First-principles data

| crystal | space group | case | measured | functional | remark | result |
|---|---|---|---|---|---|---|
| lanthanum nickel phosphide LaNi2P2 | I4/mmm | - | - | PET-OMAD-S (machine-learned potential) | without LO-TO splitting | highest phonon wavenumber at q = 0 (without LO–TO splitting) 308 1/cm |
| ordered Sc0.8Al0.2N | C2/m | neutral nitrogen vacancy (next to 1 Al and 5 Sc), 30-atom simulation cell | - | TPSS | - | calculated max. energy gap near EF 0.314 eV; calculated occupied-unoccupied gap 0.000 eV |
| ZrHf2SiO8 | Amm2 | - | - | PBEsol | - | hole effective mass mh* harmonically averaged over directions 2.598 mₑ |
| potassium vanadium bromide KVBr6 | C2/c | - | - | r²SCAN+rVV10 | - | formation enthalpy -1.06 eV per atom |
| epsilon-FeSi | P2_13 | - | - | PBE | - | lowest zone-centre optic mode frequency (negative when imaginary) 209.3 1/cm |
| intermetallic TiOs3 | Pm-3m | - | - | PBE | - | formation enthalpy -0.12 eV per atom |
| cesium sodium bismuth bromide Cs2NaBiBr6 | P-3m1 | - | - | r²SCAN+rVV10 | - | calculated density 4.53 g/cm^3; E_hull (compound itself excluded from the hull) 12 meV per atom; cohesive energy 2.97 eV per atom |
| Lu3YB4O12 | R3m | - | - | r2SCAN | - | formation enthalpy -3.11 eV per atom |
| titanium vanadium chloride TiVCl4 | P2/c | - | - | r²SCAN+U+rVV10 | - | calculated density 3.00 g/cm^3; E_hull (compound itself excluded from the hull) 142 meV per atom |
| CaSb2S3I2 | C2/m | - | - | HSE06 | - | calculated minimum direct band gap 2.01 eV |
| BaSb2O6 | P-31m | - | - | r²SCAN, of the electrons alone | - | double refraction 0.130; refraction index 1.802 |
| Li11Si6As5Te22 | C2 | - | - | r²SCAN+rVV10 | - | formation enthalpy -0.45 eV per atom |
| WC-type ZrS | - | - | - | PBE | - | calculated density 5.72 g/cm^3; E_hull (compound itself excluded from the hull) -170 meV per atom; cohesive energy 6.29 eV per atom; DOS at EF 0.09 per eV per atom |
| TlI-type AgCl | Cmcm | - | AgCl (cerargyrite, Fm-3m): density 5.56 g/cm³ (given as specific gravity); AgCl (phase not stated): smallest direct gap 5.46 eV (4.2 K, exciton peak plus binding energy, optical absorption) | HSEsol | - | calculated minimum direct band gap 3.53 eV; calculated density 6.03 g/cm^3; E_hull (compound itself excluded from the hull) 41 meV per atom |
| Ca2PI | R-3m | under 2 GPa | Ca2PI (R-3m) at ambient pressure: a = 4.31 Å | PBEsol | - | lattice parameter a 4.184 Å; cell parameter along the c axis 21.50 Å; calculated density 3.638 g/cm^3; mean distance to the closest neighbouring atom 2.906 Å; shortest I nearest-neighbour distance 3.261 Å; distance from iodine to the furthest atom in its first coordination sphere 3.261 Å |
| LiBaAs | P-6m2 | at 1 GPa | - | PBEsol | - | lowest zone-centre optic mode frequency (negative when imaginary) 83.88 1/cm; average κL at 300 K 3.988 W/m-K; lattice thermal conductivity κ⊥ (normal to c) at 300 K 3.904 W/m-K; lattice thermal conductivity parallel to c (300 K) 4.158 W/m-K; direction-averaged lattice contribution to the thermal conductivity at 300 K with every element isotopically pure 4.017 W/m-K |